Calculated properties

| crystal | space group | case | method | remark | static k value | experiment |
|---|---|---|---|---|---|---|
| tetragonal ordered Sr0.5Ca0.5O | I41/amd | - | r2SCAN+D3(BJ)-ATM | - | 19 | - |
| AlSb (aluminum antimonide) | - | - | PBE+D3 | - | 13 | static permittivity 11.21 (300 K, from infrared measurement) |
| ZnO (zinc oxide) | - | - | revPBE+D3 | - | 10 | static permittivity 8.84 (300 K, for longitudinal acoustic mode) |
| cubic Li3GaN2 (lithium gallium nitride) | Ia-3 | - | DFT-r2SCAN | - | 11 | - |
| alpha-europium(II) metaborate | - | - | r2SCAN and HSE06 | - | 7 | - |
| orthorhombic CdCaO2 | Pnma | - | DFT-PBEsol | doubtful | 20 | - |
| MgLuAlO4 | Imma | +1% uniaxial strain along [010] | DFT-PBEsol | - | 13 | - |
| tetragonal TaSbO5 | P4/n | - | DFT-PBEsol | - | 24 | - |
| rhombohedral PbRb4Br6 | R-3c | - | r2SCAN and r2SCAN+rVV10 | - | 7 | - |
| cubic spinel zinc silicate | - | - | DFT-PBEsol | - | 12 | Zn2SiO4 (willemite): static permittivity 6.6 (ceramic, millimeter-wave frequency) |
| trigonal V2TbK2RbO8 | P-3m1 | - | DFT-r2SCAN | - | 10 | - |
| rhombohedral NaHF2 (sodium bifluoride) | R-3m | - | DFT-r2SCAN | - | 5 | - |
| orthorhombic CaSrGe | Pnma | - | DFT-r2SCAN | - | 24 | - |
| LiTiRhGe | F-43m | - | DFT-PBEsol | - | 31 | - |
| cubic C (carbon) | Fd-3m | under +3.38% shear between [001] and [110] | DFT (LDA) | - | 6 | unstrained C (diamond, Fd-3m): static permittivity 5.7 (CVD) |
| Cs3Re3S4I4 | Fm-3m | - | r2SCAN and r2SCAN+rVV10 | - | 6 | - |
| monoclinic WScCa2O6 | P21/c | - | r2SCAN+U and HSE06 | - | 25 | - |
| tetragonal FeMg2F6 | P42/mnm | - | r2SCAN+U and HSE06 | - | 6 | - |
| CO2 | I-4m2 | - | r2SCAN+D3(BJ) | - | 6 | CO2 (Pa-3): static permittivity 2.12 (polycrystal, 96% dense, time-domain reflectometry) |
| monoclinic Al4SiO8 | C2/m | - | DFT-r2SCAN | - | 8 | - |
| orthorhombic GeRuSe | Pmn21 | - | DFT-r2SCAN | - | 31 | - |
| HoHSe | P-6m2 | - | DFT-r2SCAN | - | 14 | - |
| trigonal Cd2SrAs2 | P-3m1 | - | r2SCAN and r2SCAN+rVV10 | - | 19 | - |
| monoclinic SnBaTe2 | P21/c | - | r2SCAN and r2SCAN+rVV10 | - | 18 | - |
| orthorhombic Al3PAsSb | C2221 | - | DFT-PBEsol | doubtful | 12 | - |
| Zn3MoN4 | Pmn21 | - | DFT-r2SCAN | - | 14 | - |
| tetragonal Cu2La2CaO6 | I4/mmm | - | r2SCAN and HSE06 | - | 38 | - |
| tetragonal ZnAg2SiTe4 | I-42m | - | r2SCAN and r2SCAN+rVV10 | - | 12 | - |